Formula; Symmetry; Case; Method; Remark; Computed band gap [eV]; observed
ScBN₂; C2/m; +1% uniaxial strain parallel to [100]; DFT (r2SCAN); doubtful: the gap is so narrow that the bands may be crossed or inverted; 0.04; -
TbCuGe; P6₃mc; -; hybrid DFT (HSE06); 4f levels left out; 0.00; -
Ca₆Mg₂CN; P4/mmm; -; BLYP; -; 0.00; -
Ru₃GaGe₂; P2₁2₁2₁; -; DFT (r2SCAN); -; 0.00; -
Ca₂Br₃Cl; C2/m; -; hybrid DFT (HSE06); -; 5.88; -
Sc₂NiRu₃; R3̄m; -; DFT (r2SCAN); -; 0.00; -
ZrVCSi; P-3m1; on the lattice of TiVCSi; HISS; -; 0.00; -
RuWO4; I41md; -; mBEEF; -; 0.31; -
hexagonal LiO; P63/mmc; -0.8% biaxial strain in the (10-10) plane; PBEsol+D3(BJ); -; 2.12; unstrained LiO (P63/mmc): optical gap 3.0 eV (powder, 295 K, UV/Vis diffuse reflectance)
CsCuZrBr6; C2; -; hybrid DFT (HSE06); -; 3.05; -
Cu3B6O12·H2O; Fdd2; -; hybrid DFT (HSE06); -; 3.93; -
Sr₂ZnBr₆; P2₁/c; -; r²SCAN+rVV10; -; 4.17; -
Ba₃Si₂P₄; C2/c; -; hybrid DFT (HSE06); -; 1.07; -
Rb₂UO₄; Cmmm; -; hybrid DFT (HSE06); -; 3.95; -
Ta₂O₅; Pmmn; -; MN15; -; 5.58; Ta2O5 (phase not stated): band gap 4.0 eV
NiAl2O4; Cm; -; hybrid DFT (HSE06); -; 4.23; NiAl2O4 (spinel, Fd-3m): optical gap 3.34 eV (ceramic, 298 K, UV-Vis absorption)
IrCoCu₂Al₆; P3m1; -; mBEEF; -; 0.00; -
Cu₂TiS₃; C2/m; -; hybrid DFT (HSE06); -; 1.03; -
Na₄GaAl₂Ge₃O₁₂Br; Cc; -; hybrid DFT (HSE06); -; 5.27; -
Pb₃Bi(PO₄)₃; Cc; -; revPBE; -; 3.63; -
Mg₇Si₄O₁₄(OH)₂; C2; -; LAK; -; 5.57; -
TlGdS₂; R3̄m; -; hybrid DFT (HSE06); -; 2.25; -
KAgO₂; C2/c; under biaxial strain of +1% in the (001) plane; DFT (r2SCAN); -; 1.57; -
Ba₂(O₂)F₂; C2/m; -; hybrid DFT (HSE06); -; 4.89; -